crystal	space group	system	method	remark	result	expt.
Li$_2$HfBr$_2$I$_4$	C2/m	-	DFT (r2SCAN)	-	volume 37.4 Å³ per atom	-
Am$_2$O$_2$At	C2/m	-	hybrid DFT (HSE06)	-	theoretical band gap 0.32 eV	-
Ca$_2$MnGeO$_6$	P2$_1$/c	-	r2SCAN+U	-	shear modulus 112 GPa; Young's modulus 283 GPa; Poisson ratio 0.26; density 4.87 g/cm³; hydrostatic bulk modulus 194 GPa; universal anisotropy index 0.09	-
V2WRu	P4/mmm	-	DFT (r2SCAN)	-	absorption of a small sphere in water (400 to 700 nm) 8.8 μm²/μm³; absorption of a small sphere in water (700 to 1350 nm) 3.2 μm²/μm³	-
CdSb$_2$ (010)	Pna2$_1$	terminated by Cd over Sb and Sb	r2SCAN+rVV10	-	tensile surface stress averaged over directions 0.2 N/m	-
C$_{17}$H$_{18}$O$_3$	P$\bar{1}$	-	r2SCAN+rVV10	-	bulk modulus 14 GPa	-
HfW$_2$TiO$_8$	Imm2	-	PBEsol+DMFT	-	largest lasting moment of a d shell in the paramagnet 0.136 μB; largest instantaneous moment of a d shell 1.229 μB; mass enhancement of the quasiparticles 1.050	-
Ni5Si2	Cccm	(110) surface, 10.0 Å film	HSE03	doubtful: it includes the strain energy of another functional's geometry	surface energy 1.94 J/m²	-
CuAu-ordered InGaSb$_2$	-	carbon interstitial defect	the study of a defect (r2SCAN+rVV10, against HSE06's band edges)	-	defect's formation energy in mid-gap, under the growth that favours it 4.25 eV; interstitial's formation energy in mid-gap, from its element 4.25 eV	-
TiNiP2	Pnma	-	DFT (r2SCAN)	-	mean interband ε2 from 800 to 2500 nm 33	-
Mn2SeTe	Pmmn	+3% biaxial strain in the (001) plane, other dimensions held	DFT-PBEsol	not the ground state	theoretical band gap 0.00 eV	Mn2SeTe (alloy, P63mc): band gap 2.7 eV (film, UV-visible optical transmission)
NiAs-type magnesium selenide	-	-	r2SCAN+rVV10	-	theoretical band gap 3.12 eV	MgSe (zinc blende, F-43m): band gap 4.05 eV (300 K)
CaMg(AsO$_4$)F	C2/c	chlorine atom occupying an oxygen lattice site, Wyckoff position 8f (0.18, 0.44, 0.92)	r2SCAN with HSE06 band edges	-	emission width at 300 K (hole capture at charge -1) 0.78 eV	-
C$_4$H$_{10}$Cl$_2$N$_6$O$_4$Zn	P2$_1$/c	-	r2SCAN+rVV10 shifted to the HSE06 gap	-	onset of direct absorption at 1 per μm 6.27 eV; theoretical onset above band gap 0.15 eV; onset of direct absorption at 10 per μm 6.52 eV; direct absorption at 589 nm 0.00 per μm; efficiency of an ideal solar cell 0.5 μm thick by direct absorption 0.0 %	-
hcp argon	-	-	r2SCAN + SOC	-	valence spin splitting 0.00 meV; valence spin splitting coefficient α 0.00 eV Å; conduction spin splitting 0.00 meV; conduction spin splitting coefficient α 0.00 eV Å	-
CsKIn2O2	Cm	+1.2% shear strain between [001] and [010]	hybrid DFT (HSE06)	-	theoretical band gap 1.25 eV	-
Ni8PtGe2	Immm	-	DFT (r2SCAN)	-	states at the Fermi level per eV per atom of its element (Ni 3d) 0.90; states at the Fermi level per eV per atom of its element (Pt 5d) 1.16; states at the Fermi level per eV per atom of its element (Ge 4s) 0.058; states at the Fermi level per eV per atom of its element (Ge 4p) 0.18	-
Zn2InAl3O8	R-3m	-	r2SCAN+D3(BJ)-ATM	doubtful: it includes the strain energy of another functional's geometry	formation energy -2.59 eV per atom	-
SrRuO3	P63/mmc	-	DFT (r2SCAN)	-	largest spin moment within a sphere 0.78 μB; mean spin splitting in the top 1 eV of filled states 0.018 eV; mean spin splitting in the bottom 1 eV of empty states 0.003 eV; largest spin polarisation of a current 0.0 %; best other order less best altermagnet 28 meV per magnetic atom	SrRuO3 (Pnma): ordered moment 1.4 μB (for Ru, neutron powder diffraction)
CsWCl6	C2/c	(111) surface, ending in Cl over Cl, Cl, Cl and Cs	r2SCAN+U+rVV10	-	moment within spheres of topmost atoms (W) 0.63 μB	-
Zn2GaAs5	I-42m	no spin	DFT (r2SCAN)	-	volume 22.6 Å³ per atom	-
MgZn$_2$(AsO$_4$)$_2$	P2$_1$/c	magnesium antisite on the zinc site, under the most favorable growth conditions for the defect	r2SCAN with HSE06 band edges	-	formation energy with Fermi level in mid gap -0.04 eV	-
scheelite strontium tungsten oxide	I4$_1$/a	-	r2SCANh	-	theoretical band gap 5.90 eV	-
vanadium(IV) selenide	Pbca	lattice parameters set to HfSe$_2$ values	DFT-PBEsol	-	density of states within about 0.4 eV of the Fermi level 0.643 states/eV per atom; spin polarisation near the Fermi level 73.30 %; largest spin moment on one atom 1.224 μB	-
Na$_2$Mg$_2$RuH$_8$	Pbam	-	DFT (r2SCAN)	-	elastic constant (C44) 41.1 GPa; elastic constant (C55) 24.8 GPa; elastic constant (C66) 25.4 GPa	-
Co4PtNi	P-6m2	-	hybrid DFT (HSE06)	-	density of states within about 0.2 eV of the Fermi level 0.324 states/eV per atom; spin polarisation near the Fermi level -21.04 %; largest spin moment on one atom 2.313 μB	-
Ti$_2$IrCu	Cmcm	-	DFT (r2SCAN)	-	theoretical band gap 0.00 eV	-
Sc2Hf3Si4	P21/c	-	DFT (r2SCAN)	-	electrons per atom (filled shells, Sc 3d) 1.9; band centre from the Fermi level (filled shells, Sc 3d) -1.68 eV; electrons per atom (filled shells, Hf 5d) 3.3; band centre from the Fermi level (filled shells, Hf 5d) -2.19 eV; electrons per atom (filled shells, Si 3p) 3.1; band centre from the Fermi level (filled shells, Si 3p) -2.95 eV	-
In$_2$GaAlSe$_6$ (001)	C2/c	5.3 Å thin film	MACE-MPA-0 (machine-learned potential)	-	surface energy 0.12 J/m²	-
Mn2FeGe3	P212121	double counting: fixed, bands: pbesol, kelvin: 600	PBEsol+DMFT at 600 K with a fixed double counting	-	magnetic ions' share of the states at the poorer edge of the gap by DMFT, taken as 0 if there is no gap or a wide band sets it 0.00 %	-
C19H13BrO3S	P-1	Br vacancy	hybrid DFT (HSE06)	-	transition level above valence band (0/-1) 2.93 eV; transition level below conduction band (0/-1) 0.59 eV	-
C6H4B2Cl6N2Se	C2/c	-	r2SCAN+rVV10	-	field gradient Vzz (B) 0.26 ×10²¹ V/m²; field gradient's asymmetry (B) 0.45; quadrupole coupling size (B) 0.253 MHz; highest NQR line (B) 0.131 MHz; field gradient Vzz (N) 3.21 ×10²¹ V/m²; field gradient's asymmetry (N) 0.02	-